DFT (r2SCAN) gives CaLaAgSi3 [Fmmm] a superconducting pairing gap of 0.22 meV, a relative spread of the superconducting gap of 41 %, a λL of 79 nm, a superconducting coherence length of 270 nm, an electronic heat capacity coefficient renormalised by electron-phonon coupling of 8.9 mJ/(K² mol of formula units) and an electronic density of states N(EF) for both spin directions of 0.41 per eV per atom.
DFT (r2SCAN) predicts that tetragonal EuMnSbF [P4/nmm] has a net magnetization of 0.00 μB/atom.
DFT (r2SCAN) predicts that alpha-AgF2 [Pbca] has an rms displacement of Ag along the a axis at 298 K of 0.101 Å, a root mean square displacement (RMSD) of Ag along the crystallographic b axis at 298 K of 0.095 Å, a root-mean-square displacement of silver along the c axis at 298 K of 0.117 Å, an rms displacement of F along the a axis at 298 K of 0.136 Å, a root mean square displacement (RMSD) of F along the crystallographic b axis at 298 K of 0.133 Å and a root-mean-square displacement of fluorine along the c axis at 298 K of 0.146 Å.
r2SCAN+rVV10 predicts that cubic Fr2AgPuBr6 [Fm-3m] has a μ_0M_s of 0.16 T.
DD-RSH-CAM gives the Ga_i defect in orthorhombic perovskite YGaO3 (remark: further charges may be stable) a (+3/+2) charge transition level above the VBM of 4.71 eV, a (+3/+2) charge transition level below the CBM of 2.29 eV, a (+2/+1) charge transition level above the VBM of 5.96 eV and a (+2/+1) charge transition level below the CBM of 1.04 eV.
DFT (r2SCAN) predicts that orthorhombic BaMn2O3 [Immm] has a B0 of 115 GPa.
r2SCAN+rVV10 predicts that monoclinic Ag2HgSnTeS3 [Cm] has a distance to the convex hull of 49 meV atom⁻¹, a crystal binding energy relative to isolated atoms of 3.03 eV atom⁻¹, a density ρ of 6.05 g/cm³ and a formation energy with SOC of -0.243 eV atom⁻¹.
r2SCAN+rVV10 gives orthorhombic Sc3GeSe2 [Fddd] a density ρ of 4.94 g/cm³, a formation energy with respect to competing phases of -19 meV atom⁻¹, a crystal binding energy relative to isolated atoms of 5.31 eV atom⁻¹ and a density of states at the Fermi level of 0.32 per eV per atom.
DFT (r2SCAN) gives tetragonal CeSi2 [I41/amd] a number of 5d electrons per cerium atom in filled states of 2.4, a DOS-weighted average of E − EF over occupied Ce 5d states of -2.84 eV, a number of 4f electrons per cerium atom in filled states of 1.1, a DOS-weighted average of E − EF over occupied Ce 4f states of -0.41 eV, a number of 3p electrons per silicon atom in filled states of 2.7 and a DOS-weighted average of E − EF over occupied Si 3p states of -3.89 eV.
DFT (r2SCAN) predicts that monoclinic NaCr(SeO4)2 [C2/m] has an E(VB) − E(VB−1) in the spin channel of the valence-band maximum of 0.12 eV.
DFT (r2SCAN) gives tetragonal Y2Pd9Pt [P4/mmm] a ρ × λ (worst axis) of 32.3 ×10⁻¹⁶ Ω m².
DFT (r2SCAN) predicts that trigonal Mg3Nb6O11 [P-3m1] has a shear modulus μ of 95 GPa and a Young's modulus (Y) of 246 GPa.
DFT (r2SCAN) predicts that tetragonal MgCo5Ga4 [P4/mmm] has a largest spin magnetic moment in an atom-centered sphere of 1.05 μB.
r2SCAN+rVV10 predicts that GeTaS3 [Pnma] has a volume of 23.0 Å3/atom.
DFT (r2SCAN) predicts that monoclinic LaZn3Ga2 [C2/m] has a real part ε1 of the complex permittivity for 633 nm light of 1.3 and an imaginary part of the relative permittivity at 633 nm of 29.
r2SCAN+U+rVV10 shifted to the HSE06 gap gives VCl4 [P-1] a static refractive index n(0) of 1.89, an ε_inf of 3.56, a RI at 589 nm of 2.03, an optical anisotropy Δn in the long-wavelength limit of 0.016, a 589 nm birefringence of 0.089 and an optical absorption edge at 1 μm⁻¹ (direct transitions only) of 2.21 eV.
r2SCAN with spin–orbit coupling gives monoclinic C6H7Br2N [P21/c] a spin splitting ΔEVB of 0.00 meV, an α (VB spin splitting) of 0.00 eV Å, a conduction-band spin splitting of 0.00 meV and a spin-splitting parameter α of the conduction band of 0.00 eV Å.
DFT (r2SCAN) gives triclinic Sr4HfN4 [P-1] a stiffness matrix element C45 of 2.3 GPa, a stiffness matrix element C46 of -1.6 GPa and a stiffness matrix element C56 of -0.9 GPa.
DFT (r2SCAN) predicts that orthorhombic SrPdZn2Ge [Imm2] has an absolute value of the nuclear quadrupole coupling constant of palladium of 120 MHz, a highest NQR transition frequency for Pd of 32.6 MHz, an electric field gradient Vzz at Ge of 6.07 ×10²¹ V/m², a quadrupole asymmetry parameter for germanium of 0.26, an absolute value of the nuclear quadrupole coupling constant of germanium of 28.8 MHz and a highest NQR transition frequency for Ge of 4.77 MHz.
r2SCAN with HSE06 band edges predicts that the Ca_Mg defect in trigonal Ca2MgO3 [P-3m1] (in the growth limit that most favours this defect) has a defect formation energy of the 0 charge state for EF at the valence band edge of 0.02 eV.
DFT (r2SCAN) predicts that hexagonal CaLaGa [P63/mmc] has a DOS(EF) of 0.11 per eV per atom.
r2SCAN+U+rVV10 predicts that monoclinic TlCoInCl6 [C2] has a modulus of the Co atomic spin moment with SO coupling of 2.68 μB.
hybrid DFT (HSE06) predicts that tetragonal BaSrSi [P4/nmm] has a calculated minimum direct band gap of 0.28 eV, a calculated E_gap with SO coupling of 0.27 eV and a calculated Eg^dir (with SOC) of 0.27 eV.
DFT (r2SCAN) predicts that CaGe [Cmcm] has a real part ε1 of the complex permittivity for 633 nm light of 15 and an imaginary part of the relative permittivity at 633 nm of 12.
DFT (r2SCAN) predicts that ZrTi3Sb4 [R3] has a λ_dip (reflectance) of 500 nm and a reflectance at the dip of 44 %.
As measured, unstrained CuAlS2 (I-42d) has a volume of 18.57 Å³/atom (diffraction). DFT (r2SCAN) gives chalcopyrite CuAlS2 [I-42d] (-1% biaxial strain in the (110) plane) a volume of 18.1 Å3/atom.
DFT (r2SCAN) predicts that orthorhombic MgFeO4 [Cmcm] has a net magnetization of 0.00 μB/atom.
r2SCAN+rVV10 gives tetragonal Ag2BeBr4 [I-42m] a NN Be–Br separation of 2.19 Å and a NN Ag–Br separation of 2.67 Å.
r2SCAN with HSE06 band edges predicts that the Al_Be defect in tetragonal BeCdSi2P4 [I-4] has a (+1/0) charge transition level above the VBM of 2.02 eV and a donor ionization energy (+1/0) of 0.04 eV.
hybrid DFT (HSE06) gives stannite-type Cu2MnGeTe4 a calculated minimum direct band gap of 0.85 eV.
r2SCAN+rVV10 predicts that rhombohedral HgCdSeS [R3m] has a density ρ of 6.53 g/cm³, a formation energy with respect to competing phases of 37 meV atom⁻¹ and a crystal binding energy relative to isolated atoms of 2.45 eV atom⁻¹.
r2SCAN+rVV10 predicts that a HoTe(100)/CaS(100) junction (remark: this method failed a lab check: work of separation) has an ideal work of separation (W_sep) of 0.339 J/m2.